Simulation summary

r2SCAN+rVV10 run on YZrAsS5 (P21) finished: atomic volume = 20.3 Å3/atom
r2SCANh run on KEuPSe₄ (#11) finished: lattice parameter along the a axis = 6.905 Å, b = 7.051 Å, cell parameter along the c axis = 9.030 Å, β angle = 107.25 ° [measured: a = 6.847, b = 6.952, c = 9.044 Å (crystal structure refinement, on the paper's own axes)]
r2SCAN+U run on MnFe₃Sn₂(PO₄)₆ (#146) finished: absolute local spin moment on Mn including SOC = 4.12 μ_B, net spin magnetic moment including spin–orbit interaction = 1.00 μB per formula unit
rMS-RPBEl run on MgGa₂S₃Te (#1) finished: ΔHf = -0.75 eV/atom
r2SCAN+SOC run on Li₂PtH₆ (#225), positive charge carriers (holes) finished: S (300 K, doping 1e+18 cm⁻³) = 709 uV/K, S (300 K, doping 1e+19 cm⁻³) = 512 uV/K, S (300 K, doping 1e+20 cm⁻³) = 319 uV/K, S (300 K, doping 1e+21 cm⁻³) = 149 uV/K
DFT (r2SCAN) run on Ce₄ON₃ (#65) finished: Drude plasma frequency = 3.26 eV, root-mean-square Fermi velocity = 3.69 ×10⁵ m/s, bulk resistivity × electron mean free path = 21.3 ×10⁻¹⁶ Ω m², minimum plasma frequency = 3.18 eV, largest principal plasma frequency = 3.42 eV, figure of merit ρλ along the optimal transport axis = 19.5 ×10⁻¹⁶ Ω m²
r2SCAN with HSE06 band edges run on InAlP2 (I-42d), Al on In's site, in the growth that favours it most finished: formation energy E_f of the defect with charge 0 for a Fermi level at the top of the valence band = 0.10 eV
r2SCAN shifted to the HSE06 gap run on Pd₂US₄ (#88) finished: calculated E_onset − Eg = 0.01 eV, optical absorption edge at 10 μm⁻¹ (direct transitions only) = 1.80 eV, linear absorption coefficient (direct transitions, 589 nm) = 6.4 per μm, ideal PCE at 0.5 μm absorber thickness (direct transitions only) = 30.8 %
r2SCAN+rVV10 shifted to the HSE06 gap run on CsSrCl₃ (#127) finished: optical absorption edge at 1 μm⁻¹ (direct transitions only) = 6.73 eV, calculated E_onset − Eg = 0.10 eV, optical absorption edge at 10 μm⁻¹ (direct transitions only) = 7.46 eV, linear absorption coefficient (direct transitions, 589 nm) = 0.00 per μm, ideal PCE at 0.5 μm absorber thickness (direct transitions only) = 0.0 %
r2SCAN+rVV10 run on Ni₃PtSe₈ (#166) finished: elastic constant C11 = 145 GPa, elastic constant C12 = 57.1 GPa, elastic constant C13 = 16.1 GPa, elastic constant C33 = 44.2 GPa, elastic constant C44 = 2.8 GPa, elastic constant C14 = -2.1 GPa
the study of doping limits (r2SCAN+rVV10, against HSE06's band edges) run on Ca₃Cu₂Sn₂P₄ (#164) finished: n-type doping limit (E_CBM − EF) = 0.01 eV, p-type dopability limit above the valence band edge = -1.04 eV
DFT (r2SCAN) run on VAl₁₄ (#136) finished: ρ × λ (worst axis) = 18.7 ×10⁻¹⁶ Ω m²